Calculated properties

| crystal | space group | functional | remark | result | experiment |
|---|---|---|---|---|---|
| SrAlH5 | Pbcm | DFT-r2SCAN | - | mass density 2.74 g/cm³; ΔE vs. competing phases 8 meV/atom; crystal binding energy relative to isolated atoms 2.84 eV atom⁻¹ | - |
| SrNiPdO4 | Imma | r2SCAN+U | elastically unstable | mass density 5.78 g/cm³ | - |
| Heusler ScCu2In | Fm-3m, no. 225 | DFT-PBEsol | - | mass density 7.56 g/cm³; ΔE vs. competing phases 6 meV/atom; density of states at the Fermi level 0.37 per eV per atom | - |
| tungsten aluminium boride | Cmcm, no. 63 | DFT-r2SCAN | - | mass density 10.63 g/cm³; average nearest-neighbor distance 2.163 angstrom; lattice parameter along the a axis 3.203 angstrom; unit cell dimension b 13.92 angstrom; c 3.106 angstrom; average nearest-neighbor distance at the 6-coordinate W site 2.362 angstrom | a = 3.202, b = 13.906, c = 3.102 Å (single crystal, 293 K, single-crystal diffraction, on the paper's own axes) |
| Cd2B9N9 | P-1, no. 2 | DFT-r2SCAN | - | mass density 3.31 g/cm³; ΔE vs. competing phases 26 meV/atom; crystal binding energy relative to isolated atoms 6.26 eV atom⁻¹; density of states at the Fermi level 0.05 per eV per atom | - |
| La2CI2 | P-3m1 | r2SCAN+D3(BJ) | - | mass density 5.700 g/cm³; average nearest-neighbor distance 2.969 angstrom; lattice parameter along the a axis 4.100 angstrom; c 10.88 angstrom; average nearest-neighbor distance at the 3-coordinate La site 2.769 angstrom | - |
| GdInO2 | P3m1 | DFT-r2SCAN | - | mass density 7.56 g/cm³; ΔE vs. competing phases 51 meV/atom | - |
| Eu2IrGa3 | P63/mmc, no. 194 | DFT-r2SCAN | - | mass density 9.85 g/cm³; ΔE vs. competing phases -22 meV/atom; crystal binding energy relative to isolated atoms 4.03 eV atom⁻¹; density of states at the Fermi level 0.81 per eV per atom | - |